DFT results

CuCaO2 in P21/c by DFT-HSE06 -> largest magnitude of the magnetisation integrated over one Cu-centred atomic sphere 0.68 Bohr magnetons, largest magnitude of the magnetisation integrated over one O-centred atomic sphere 0.15 Bohr magnetons [observed: CuCaO2 (P4/mmm): ordered moment = 0.51 μB (for Cu)]
NiS in P42/mmc, no spin by DFT-r2SCAN -> enthalpy of formation -0.5 eV atom⁻¹ [observed: NiS (millerite, R3m): formation enthalpy = -82 kJ/mol (298.15 K)]
BaSnGeO5 in C2/c, holes by r²SCAN + SOC -> S (600 K, doping 1e+18 cm⁻³) 762 μV K⁻¹, S (600 K, doping 1e+19 cm⁻³) 563 μV K⁻¹, S (600 K, doping 1e+20 cm⁻³) 365 μV K⁻¹, S (600 K, doping 1e+21 cm⁻³) 166 μV K⁻¹
(100)-oriented AgPd6Mn2 surface in C2/m, 4.1 Å film by DFT-PBEsol (remark: not the ground state) -> γ_surf 1.9 J/m^2
TiO2 in C2 by DFT-r2SCAN -> volume per atom 13 Å³ per atom [observed: TiO2 (P42/mnm): volume = 10.41 Å³/atom (diffraction)]
a-Ge30As32Te38 by r²SCAN with HSE06's shift (remark: a learned potential made the glass; this method failed a lab check: Tauc gap, between like materials) -> theoretical Tauc gap 0.396 eV
DyCsSb2Te5 in Pnma by DFT-HSE06 (remark: 4f levels left out) -> theoretical E_gap 1.1 eV
AuPtLa in Pmma by DFT-r2SCAN -> enthalpy of formation -1.0 eV atom⁻¹